Simulation summary

HISS run on NbTaTi₂ [#11], (2,2) superlattice finished: computed band gap = 0.00 eV
GAM run on AlS₆ScZn₃ [#160] finished: computed band gap = 0.27 eV
DFT (PBEsol) run on O₆PbSrZr₂ [#123], pressurized to 6 GPa finished: computed band gap = 3.17 eV
hybrid DFT (HSE06) run on Ca₂O₆SmTa [#4] (remark: 4f levels left out) finished: computed band gap = 6.12 eV
hybrid DFT (HSE06) run on As₂BaO₈V [#12], +1% biaxial strain parallel to (001), zero out-of-plane strain finished: computed band gap = 2.79 eV
hybrid DFT (HSE06) run on Ga₃InO₆ [#148] finished: computed band gap = 3.93 eV; vs measured: In0.5Ga1.5O3 (alloy, monoclinic beta-Ga2O3 type (dominant), C2/m): band gap 4.55 eV (film)
hybrid DFT (HSE06) run on HKN₃ [#1] finished: computed band gap = 4.07 eV
DFT (r2SCAN) run on Al₂CuPt₃ [#123] finished: computed band gap = 0.00 eV
r2SCAN+U run on TmMnO₃ (thulium manganite) [#185] (remark: 4f levels left out) finished: computed band gap = 1.34 eV
hybrid DFT (HSE06) run on AgCu2NiCl6 [R-3] finished: computed band gap = 0.00 eV
hybrid DFT (HSE06) run on B₂NbO₆Rb [#33] finished: computed band gap = 5.06 eV
hybrid DFT (HSE06) run on O₅Pd₂Rb₆ [#8] finished: computed band gap = 1.65 eV
hybrid DFT (HSE06) run on GaN0.964As0.036 [P63mc], random alloy finished: computed band gap = 2.66 eV
hybrid DFT (HSE06) run on B₆F₆N₆NiTi [#149] finished: computed band gap = 1.71 eV
hybrid DFT (HSE06) run on Br₂Cl₈Os [#12] finished: computed band gap = 0.39 eV
HSEsol run on Ba3SbI3 [Pm-3m] finished: computed band gap = 1.28 eV
hybrid DFT (HSE06) run on CoF₅Fe [#71] finished: computed band gap = 3.60 eV
hybrid DFT (HSE06) run on ErO₈RbS₂ [#147] (remark: 4f levels left out) finished: computed band gap = 7.67 eV
hybrid DFT (HSE06) run on BiMg₅ [#155] finished: computed band gap = 0.00 eV
hybrid DFT (HSE06) run on MgTe₃Zn₂ [#9] finished: computed band gap = 2.52 eV
hybrid DFT (HSE06) run on DyBi2O4I [P4/mmm] (remark: 4f levels left out) finished: computed band gap = 2.17 eV
DFT (r2SCAN) run on Al₃CoCu₂ [#123] finished: computed band gap = 0.00 eV
DFT (PBEsol) run on Ag₂Ca₃Ga [#123], +2% biaxial strain parallel to (100), zero out-of-plane strain finished: computed band gap = 0.00 eV
hybrid DFT (HSE06) run on As₄CaLa₂Zr [#10] finished: computed band gap = 0.00 eV